First-principles data

With r2SCAN+U, we obtain for CeB2O4Br (space group P-1) a volume per atom of 13.9 Å³/atom.
Calculations on CdS (space group P3m1, no. 156) with DFT (LDA) yield a volume per atom of 23.7 Å³/atom. Experimentally, CdS (F-43m) has a volume of 24.81 Å³/atom (diffraction).
Calculations on ZnIn2GeAs4 (space group I-42m) with DFT-r2SCAN yield a volume per atom of 25.4 Å³/atom.
Calculations on KNp6O18 (space group P1) with r2SCAN+U yield a volume per atom of 18.1 Å³/atom.